UIrGe (Pnma): calculated and measured properties

Band gap
- calculated, r²SCAN: 0.00 eV
- calculated, GGA-PBE: 0.00 eV
- calculated, r2SCAN+rVV10: 0.00 eV
- lab: 0 eV (a metal, no gap)